1. triclinic C19H14N2O4 (P-1, no. 2): r²SCAN+rVV10 formation energy from the elements -0.18 eV per atom
2. rhombohedral Hf4Zr3Ti3Rh2 (R-3m, no. 166), superlattice with 2/2 periodicity: PBEsol formation energy from the elements -0.25 eV per atom
3. tetragonal BaMg30NiO32 (P4/mmm, no. 123): r²SCAN+U formation energy from the elements -2.90 eV per atom
4. Cd2HgZnTe3S (Pmm2): SevenNet-l3i5 (machine-learned potential) formation energy from the elements -0.40 eV per atom
5. TaTiSi2P2 (P4mm): BEEF-vdW formation energy from the elements -0.64 eV per atom
6. monoclinic BaAg2SiS2Te2 (C2, no. 5): r²SCAN formation energy from the elements -0.84 eV per atom
7. In4Te3Se (P2/c): r²SCAN+rVV10 formation energy from the elements -0.42 eV per atom
8. hexagonal Ti3Ni2Cu3 (P-62m, no. 189): r²SCAN formation energy from the elements -0.21 eV per atom
9. Sc10Sb3As5Te2 (Amm2): r²SCAN-L (remark: doubtful: it includes the strain energy of another functional's geometry) formation energy from the elements -1.30 eV per atom
10. La3Rh2Cu2Si4 (Immm): r²SCAN formation energy from the elements -0.88 eV per atom
11. SrCo2Ge2 (I4/mmm): RPA@r²SCAN formation energy from the elements -0.38 eV per atom
12. tetragonal TiCuAl2 (P4/mmm, no. 123): r²SCAN formation energy from the elements -0.36 eV per atom
13. trigonal VWAl (P3m1, no. 156): r²SCAN formation energy from the elements -0.18 eV per atom
14. trigonal LiAg2Cl3 (P-3m1, no. 164): r²SCAN formation energy from the elements -1.10 eV per atom
15. trigonal Pb2GeSSe5 (P3m1, no. 156): r²SCAN+rVV10 formation energy from the elements -0.10 eV per atom
16. tetragonal Sr2PtIn3Ga4 (P-4m2, no. 115): PBEsol formation energy from the elements -0.43 eV per atom
17. tetragonal Sc3Cu2Cd (P4/mmm, no. 123): r²SCAN formation energy from the elements -0.28 eV per atom
18. triclinic Zn3HgW2O8 (P1, no. 1): r²SCAN formation energy from the elements -1.74 eV per atom
19. TaNb2Mo (I4/mmm): r²SCAN formation energy from the elements -0.08 eV per atom
20. OF2 (Aea2): HSEsol formation energy from the elements 0.04 eV per atom
21. tetragonal Tl6SI4 (P4/mnc, no. 128): r²SCAN, corrected for spin-orbit coupling formation energy from the elements -0.60 eV per atom; vs measured: formation enthalpy -595 kJ/mol, or -0.561 eV per atom (at 298 K, by electromotive force measurements)
22. rhombohedral BaAl2PbO6 (R-3, no. 148): LDA formation energy from the elements -2.70 eV per atom
23. tetragonal BaAu3Ga4 (P4/mmm, no. 123): r²SCAN formation energy from the elements -0.49 eV per atom
24. orthorhombic Ir6ZnAl5 (Cmmm, no. 65): PET-MAD-S 1.6 (machine-learned potential) formation energy from the elements -0.94 eV per atom